* ordered Ge<sub>0.5</sub>Si<sub>0.5</sub>O<sub>2</sub> in Cmmm, uniaxial [001] strain of +2.4%, laterally clamped: GW (G0W0@PBE) theoretical lowest direct bandgap 5.001 eV
* CaMgPd in P-62m, wavelength: 633, thickness: 10: r2SCAN, for the best-conducting or the mean polarisation lowest plasmon energy ħω_p (highest-conductivity or averaged polarization) 8.82 eV
* EuB2O4 in Aea2: DFT-r2SCAN G-modulus 38 GPa, E 98 GPa
* zinc-blende cadmium telluride in F-43m, -2.4% biaxial strain parallel to (001): Stillinger-Weber (force field) mean atomic volume 33.2 Å^3/atom; vs expt.: unstrained CdTe (F-43m): volume 34.01 Å³/atom (diffraction)
* lithium hexafluoroaluminate in P-31m: r2SCAN+U enthalpy of formation -3.44 eV atom⁻¹; vs expt.: Li3AlF6 (rhomb): formation enthalpy -3376.5 kJ/mol (298 K)
* In<sub>6</sub>Se<sub>5</sub>S in Cm, free-standing 2D crystal, thickness 1 layer: MACE-MPA-0+D3(BJ) (machine-learned potential) cleaving energy 0.29 J m⁻²
* TaMoN in P4/nmm: DFT-r2SCAN theoretical band gap 0.00 eV
* Li7SbO6 in R3: DFT-r2SCAN mass per unit volume 3.44 g/cc, ΔE vs. competing phases 23 meV atom⁻¹, cohesive energy per atom 4.19 eV atom⁻¹
* SrHgO<sub>2</sub> in R-3m, -0.75% biaxial strain parallel to (0001): DFT-PBE theoretical lowest direct bandgap 2.942 eV
* ScWReO8 in P3m1: DFT-r2SCAN electron effective mass 2.72 m0
* thorium germanate in I4<sub>1</sub>/a: DFT-PBEsol theoretical E<sub>g</sub>^dir 4.09 eV
* B1 barium telluride, uniaxial [001] strain of -0.75%: DFT-PBEsol strain energy 0.613 meV atom⁻¹, tension-positive uniaxial stress -0.602 GPa